Simulation summary

Formula, Symmetry, System, Theory, Remark, Result, experimental value
Al4Sr, "Fmmm, No. 69", -, DFT (PBEsol), -, B_0 57 GPa, -
antiperovskite CFe3Sn(100) surface, "Pm-3m, No. 221", -, "PET-MAD, on structures that it relaxed and DFT didn't", "on the Fe2C side of (100), with the saddle 0.43 eV below the gas", activation energy for dissociative chemisorption of H2(g) (ML potential energies and geometries) 0.00 eV, -
CHf2N2Zr, "P3m1, No. 156", -, r2SCAN+SOC, -, DOS near E_F (about ±0.2 eV) 0.258 states/eV per atom, -
MoSe4W, "P-6m2, No. 187", "Re_Mo defect, sublattice concentration 1/4", PBE+D3(BJ), doubtful, net μ_spin per cell 0.245 μB; highest spin moment of any atom 0.085 μB, -
cesium hexaiodohafnate, "Fm-3m, No. 225", -, DFT (PBEsol), -, lowest optical-branch frequency at the BZ center (negative for an imaginary mode) 14.45 1/cm, -
alpha-germanium(II) selenide, -, "2D form, 2 monolayers", DFT (LDA), doubtful, cleavage energy E_cl 0.42 J m⁻², -
CoNa2O3, "Cmcm, No. 63", -, DFT (r2SCAN), -, density 2.70 g/cm³; ΔE vs. competing phases 72 meV/atom; crystal binding energy relative to isolated atoms 3.97 eV/atom, -
rock-salt NaF, Fm-3m, +2% uniaxial strain along [111], PET-OMAD-S+D3(BJ) (machine-learned potential), -, atomic volume 12.1 Å³ per atom, "unstrained NaF (Fm-3m): volume 12.49 Å³/atom (341 K, diffraction)"
InN2Sc, "P4/mmm, No. 123", -, DFT (r2SCAN), -, atomic volume 12.1 Å³ per atom, -
lithium fluoride, -, at 5 GPa, DFT (PBEsol), -, calculated minimum direct band gap 9.639 eV, "LiF (Fm-3m) at ambient pressure: band gap 13.6 eV (direct, at zone centre)"
CaO6Sr2Te, "I4/m, No. 87", -, DFT (r2SCAN), -, E_f -2.61 eV/atom, -
C2MgN2Pt, "R-3m, No. 166", -, hybrid DFT (HSE06), -, calculated band gap 0.00 eV, -
hcp cobalt metal, -, -, DFT (PBEsol), -, highest spin moment of any atom 1.580 μB; directionally averaged bare plasma frequency 6.346 eV; Drude plasma frequency for light polarized in the basal plane 6.123 eV; Drude plasma frequency for light polarized along c 6.770 eV; ρ_0λ averaged over transport directions 6.055 10⁻¹⁶ Ω m²; basal-plane ρλ 7.052 10⁻¹⁶ Ω m², "ordered moment 1.71 μB (powder, for Co), plasma energy 3.97 eV (Drude fit by eye to infrared optical constants); Co (P63/mmc): product of resistivity and mean free path 12.2 10⁻¹⁶ Ω m² (film, by Fuchs' model, Fuchs-Sondheimer fit of resistivity against thickness)"
CoGe2Li, "Cmcm, No. 63", -, DFT (r2SCAN), -, atomic volume 14.2 Å³ per atom, -
TlSe-type TlInS2, I4/mcm, -, hybrid DFT (HSE06), -, calculated direct band gap 1.40 eV, "TlInS2 (monoclinic layered, C2/c): smallest direct gap 2.28 eV (300 K, optical measurements)"
CoFeSnTi, "R-3m, No. 166", "double counting: fixed, kelvin: 600", PBEsol+DMFT at 600 K with a fixed double counting, -, "minimum of the magnetic-ion character at the VBM and at the CBM (DMFT, 0 if gapless or if the gap is set by a wide band) 0.0 %", -
ScGaN2, P3m1, -1% biaxial strain in the (0001) plane, MACE-MPA-0 (machine-learned potential), -, atomic volume 12.9 Å³ per atom, -
CsRbH2, P4/mmm, -, DFT (r2SCAN), -, density 3.61 g/cm³; ΔE vs. competing phases 32 meV/atom; crystal binding energy relative to isolated atoms 1.75 eV/atom, -
GeSSe5Sn2, "Cm, No. 8", "2D form, 1 layer thick", PBE+D3(BJ), -, cleavage energy E_cl 0.37 J m⁻², -
AlGaN2, "R-3m, No. 166", fixed ScGaN2 cell, DFT (PBEsol), -, hole effective mass m_h* harmonically averaged over directions 0.766 m0, -
chromous fluoride, "Pbca, No. 61", -, r2SCAN+U, -, density 4.04 g/cm³, CrF2 (P21/c): density 3.79 g/cm³ (298 K)
Ga2AlN3, P3m1, +1% biaxial strain in the (0001) plane, B3LYP, -, calculated minimum direct band gap 4.014 eV, "Ga2AlN3 (alloy, P63mc): band gap 4.09 eV (film, photoluminescence peak)"
rocksalt zinc monoxide, "Fm-3m, No. 225", "temperature: 300, bands: hse06, carriers: electrons, doping: 19", strained cells' stresses (r2SCAN), -, longitudinal elastic constant supplied to AMSET 293 GPa, -
Cu3Au-type Ir3Zr, -, -, PET-OMat-S (machine-learned potential), -, polycrystalline shear modulus in the Voigt-Reuss-Hill approximation 154.4 GPa; isotropic Young's modulus in the Voigt–Reuss–Hill (VRH) scheme 386.9 GPa; C11 400.6 GPa; C12 191.0 GPa; C44 200.1 GPa; Poisson's ratio (Voigt–Reuss–Hill average) 0.253, -